Computed values

## V<sub>5</sub>S<sub>4</sub> (space group I4/m), S-site Te (Te<sub>S</sub>), 1 out of 12
DFT-PBEsol results
energy of substitution: 2.24 eV

## wurtzite MgSe (space group P6<sub>3</sub>mc), -1% (0001) biaxial strain
DFT-PBEsol results
minimum optical phonon frequency ω<sub>min</sub> at the Γ point (imaginary modes negative): 51.76 1/cm
Tr(κ<sub>L</sub>)/3 at 300 K: 16.08 W/mK
lattice thermal conductivity perpendicular to the c axis at 300 K: 15.22 W/mK
lattice contribution to the c-axis thermal conductivity at 300 K: 17.79 W/mK
mean κ<sub>lat</sub> of the monoisotopic crystal at T = 300 K: 17.13 W/mK

## NiPtAl (space group I4mm)
DFT-PBEsol results
direction-averaged ρλ: 9.677 10⁻¹⁶ Ω m²
ρ<sub>0λ</sub> within the basal plane: 9.642 10⁻¹⁶ Ω m²
ρλ product along [001]: 9.748 10⁻¹⁶ Ω m²
ν<sub>H</sub>: 0.340
polycrystalline longitudinal elastic wave velocity v<sub>l</sub>: 5.023 km s⁻¹
speed of sound (shear waves, polycrystal): 2.476 km s⁻¹

## HfGeTe<sub>2</sub>Se (space group P2<sub>1</sub>/m), gap: G0W0, wavelength: 1064, thickness: 500
derived from G0W0@r2SCAN results
calculated E<sub>g</sub>^G₀W₀: 0.64 eV

## AgIn<sub>2</sub>Te<sub>3</sub>I (space group Cm)
DFT-r2SCAN results
E<sub>form</sub>: -0.44 eV atom⁻¹

## NaLi2GaF6 (space group R3)
DFT-HSE06 results
calculated direct band gap: 9.01 eV

## HfSiC2 (space group R3m), +1.2% biaxial strain in the (0001) plane
DFT-PBEsol results
minimum optical phonon frequency ω<sub>min</sub> at the Γ point (imaginary modes negative): 130.9 1/cm

## Ti2CN (space group P4/mmm)
DFT-PBEsol results
average DOS within approximately ±0.2 eV of the Fermi level: 0.307 states/eV per atom
average electron speed at the Fermi level: 6.095 10⁵ m/s
Hill shear modulus: 213.5 GPa
VRH Young's modulus: 512.4 GPa
elastic stiffness constant C<sub>11</sub>: 560.2 GPa
elastic stiffness constant C<sub>12</sub>: 168.4 GPa
experiment: Ti2CN (alloy, Fm-3m): Young's modulus = 430 GPa (sound velocity)

## Ba2CuReO6 (space group Fm-3m)
DFT-r2SCAN results
E<sub>form</sub>: -2.25 eV atom⁻¹

## SrCa3Pd (space group Pm-3m)
DFT-PBEsol results
average volume per atom: 36.5 A^3/atom

## GdGaCl (space group P-3m1)
r2SCAN+rVV10 results
average volume per atom: 24.4 A^3/atom

## YF<sub>3</sub> (space group P6<sub>3</sub>/m), (10-10) surface plane
DFT-r2SCAN results
γ<sub>surf</sub>: 0.50 J/m²

## CdZn<sub>2</sub>Se<sub>2</sub>Te (space group P3m1)
mBJ results
electron effective mass: 0.18 m0

## Co2PtS3 (space group P-4m2)
r2SCAN+rVV10 results
density: 6.38 g cm⁻³
E<sub>hull</sub> (compound itself excluded from the hull): 24 meV per atom
cohesive energy: 4.71 eV atom⁻¹

## Ba (space group Fm-3m)
DFT-r2SCAN results
density: 3.40 g cm⁻³
E<sub>hull</sub> (compound itself excluded from the hull): 34 meV per atom
cohesive energy: 2.00 eV atom⁻¹
experiment: Ba (Im-3m): cohesive energy = 180 kJ/mol, or 1.87 eV per atom (atomisation enthalpy); Ba (bcc, Im-3m): density = 3.62 g/cm³ (293 K)

## Sr<sub>2</sub>ZrO<sub>3</sub> (space group Immm)
DFT-r2SCAN results
density: 5.16 g cm⁻³
E<sub>hull</sub> (compound itself excluded from the hull): 88 meV per atom
N(E<sub>F</sub>): 0.15 per eV per atom

## Cs3NbS4 (space group Pnma)
r2SCAN+rVV10 results
density: 3.64 g cm⁻³
E<sub>hull</sub> (compound itself excluded from the hull): -161 meV per atom
cohesive energy: 4.20 eV atom⁻¹

## NaHF<sub>2</sub> (space group I4/mcm)
DFT-PBEsol results
minimum optical phonon frequency ω<sub>min</sub> at the Γ point (imaginary modes negative): 98.16 1/cm

## L12 ScAl<sub>3</sub>, +2.4% (111) biaxial strain
DFT-PBEsol results
electrical resistivity at 300 K: 8.2 μΩ-cm

## MnCr<sub>3</sub>V<sub>3</sub>O<sub>7</sub>(OH)<sub>7</sub> (space group P1)
r2SCAN+U+rVV10 results
average volume per atom: 9.0 A^3/atom

## EuGaSi (space group P6<sub>3</sub>/mmc)
DFT-r2SCAN results
density: 6.27 g cm⁻³
cohesive energy: 3.87 eV atom⁻¹
N(E<sub>F</sub>): 0.50 per eV per atom

## KBr (space group Fm-3m), on the lattice of RbBr
DFT-PBEsol results
electron effective mass: 0.40 m0
experiment: unstrained KBr (Fm-3m): electron mass = 0.7 m_e (polaron mass, cyclotron resonance)

## CrO3 (space group Ama2)
DFT-r2SCAN results
E<sub>form</sub>: -1.64 eV atom⁻¹
experiment: formation enthalpy = -140.9 kcal/mol, or -1.528 eV/atom (298 K)

## TiMo<sub>2</sub>Pt (space group P4<sub>2</sub>/mmc)
EAM (force field) results
remark: without LO-TO splitting
highest optical phonon frequency at Γ: 464 1/cm